Laboratory data

compound	unit cell volume (measured)
Ca3SiCl2O4 (P21/c, Z = 4, 298 K, diffraction)	662.8 Å³, or 16.57 Å³ per atom